Ni4BP in #123 by DFT-r2SCAN => distance to the convex hull 58 meV atom⁻¹, atomization energy per atom 5.07 eV/atom, density of states at the Fermi energy 0.49 per eV per atom, bare Sommerfeld coefficient 6.90 mJ/(mol K²), theoretical density 7.29 g/cc
Sc3PdCu2In3 in #189 by DFT-r2SCAN => distance to the convex hull 26 meV atom⁻¹, atomization energy per atom 4.01 eV/atom, density of states at the Fermi energy 0.49 per eV per atom, bare Sommerfeld coefficient 10.44 mJ/(mol K²), theoretical density 6.98 g/cc
Rh4Co(10-11) surface in #166, 9.2 Å thick by PBEsol+DMFT => electronic specific-heat coefficient γ 36.905 mJ/(mol K²)
RbAu3Sn4 in #123 by a learned potential, harmonic, on a structure that the potential relaxed and DFT didn't => ω_upper/ω_lower of the lowest phonon gap (MLIP, 1 if none) 1, zero-point energy from a machine-learned potential 16.8 meV atom⁻¹, MLIP vibrational entropy S_vib at 298 K 388.8 J/(mol K)
CdI2-type palladium ditelluride by Eliashberg theory (on r2SCAN's linear response, with PBEsol's spin-orbit correction) => γ (r2SCAN, with SOC correction if any) 5.47 mJ/(mol K²), Tc (anisotropic Eliashberg, r2SCAN, any SOC correction included) 1.5 K, electron-phonon coupling constant 0.56, superconducting critical temperature Tc from the isotropic Eliashberg equations 1.3 K, superconducting gap variation across the Fermi surface (r2SCAN, SOC-corrected where applicable) 61 %, clean-limit London penetration depth (r2SCAN, with any spin-orbit correction) 50 nm; vs lab value: Sommerfeld coefficient = 6 mJ/(mol K²) (from 0.4 to 3 K, from the normal state's heat capacity, on a single crystal), electron–phonon coupling constant = 0.59 (polycrystal, by McMillan's formula, McMillan formula with mu* = 0.13), superconducting temperature = 1.69 K (C6)
Mo2SnC in #160 by PBEsol+DMFT => electronic specific-heat coefficient γ 6.788 mJ/(mol K²)
ZrTi5 in #15 by DFT-r2SCAN => distance to the convex hull 28 meV atom⁻¹, atomization energy per atom 4.82 eV/atom, density of states at the Fermi energy 0.77 per eV per atom, bare Sommerfeld coefficient 10.86 mJ/(mol K²), theoretical density 5.03 g/cc
Hf2TiN2 in #160 by PBEsol+DMFT => electronic specific-heat coefficient γ 6.570 mJ/(mol K²)